First-principles data

r2SCAN+rVV10 run on KNaLi₂(SO₄)₂ (P3̄m1) finished: enthalpy of formation = -1.96 eV/atom
PET-OMAD-S (machine-learned potential) run on NbMo3 (Fm-3m) finished: enthalpy of formation = -0.08 eV/atom
r²SCAN run on CoAlGe (Pnma) finished: enthalpy of formation = -0.23 eV/atom
MACE-MPA-0 (machine-learned potential) run on Ta₂WCu (P4/mmm) finished: enthalpy of formation = 0.02 eV/atom
r²SCAN run on AgPbBiF8 (I-4) finished: enthalpy of formation = -2.08 eV/atom
optB86b-vdW run on Tl₅BiO₄ (P2/m) finished: enthalpy of formation = -0.75 eV/atom
r²SCAN run on NbWSi₄ (Cmmm) finished: enthalpy of formation = -0.37 eV/atom
PET-MAD-S 1.6 (machine-learned potential) run on HfMoC (P3m1) finished: enthalpy of formation = -0.53 eV/atom
r²SCAN run on TaTiC₂ (R3m) finished: enthalpy of formation = -0.35 eV/atom
r²SCAN run on CaOsRh₂B₂ (Cmmm) finished: enthalpy of formation = -0.51 eV/atom
r²SCAN run on SrIn3 (Pm-3m) finished: enthalpy of formation = -0.39 eV/atom
r²SCAN run on BaPd₂Ga₂ (I4/mmm) finished: enthalpy of formation = -0.70 eV/atom
LDA run on Ba₂MgWS₆ (Fm3̄m) finished: enthalpy of formation = -1.59 eV/atom
r²SCAN run on HZn2AsO5 (P-1) finished: enthalpy of formation = -1.51 eV/atom [experimental value: HZn2AsO5 (Pnnm): formation enthalpy -1402 kJ/mol, or -1.614 eV/atom (powder, 298.15 K, acid-solution calorimetry in 5 N HCl)]
r²SCAN run on LiNi2AlO6 (P-31m), no spin finished: enthalpy of formation = -1.68 eV/atom
r²SCAN run on Ho₅In₃ (Pbam) finished: enthalpy of formation = -0.49 eV/atom
r2SCAN+rVV10 run on Rb₂MgHgBr₆ (C2/m) finished: enthalpy of formation = -1.48 eV/atom
r2SCAN+rVV10 run on FeTcI6 (Pm) finished: enthalpy of formation = -0.24 eV/atom
PBEsol run on half-Heusler ZrNiGe finished: enthalpy of formation = -0.84 eV/atom
PBE run on YCu₂Si₂ (I4/mmm) finished: enthalpy of formation = -0.60 eV/atom
r²SCAN run on In₃Ta₃O₆(BO₃)₂ (P31m) finished: enthalpy of formation = -2.43 eV/atom
r²SCAN run on ZrIrCuSn (F4̄3m) finished: enthalpy of formation = -0.53 eV/atom
r²SCAN run on OsSi₄As₃P (P1) finished: enthalpy of formation = -0.24 eV/atom
r²SCAN run on RbHgF₃ (P2₁) finished: enthalpy of formation = -2.09 eV/atom
r2SCAN+rVV10 run on H₅O₂F (P2₁2₁2) finished: enthalpy of formation = -1.21 eV/atom
HSE06 run on Zn3N2 (Pn-3m) finished: enthalpy of formation = 0.40 eV/atom [experimental value: Zn3N2 (cubic D5_3 type, Ia-3): formation enthalpy -22.2 kJ/mol (298 K)]
r2SCAN+rVV10 run on CaLa₂GeBr₄ (P3̄m1) finished: enthalpy of formation = -1.94 eV/atom
r2SCANh run on RbTaOCl4 (P4) finished: enthalpy of formation = -2.13 eV/atom
r²SCAN run on TlCrF4 (P4/mmm) finished: enthalpy of formation = -2.74 eV/atom
PBEsol run on Y2C2S (C2/m) finished: enthalpy of formation = -1.08 eV/atom
PBEsol run on Mg₃ReH₇ (P6₃/mmc) finished: enthalpy of formation = -0.30 eV/atom
r²SCAN run on CuCl (P4̄3m) finished: enthalpy of formation = -0.52 eV/atom [experimental value: CuCl (F-43m): formation enthalpy -137.2 kJ/mol]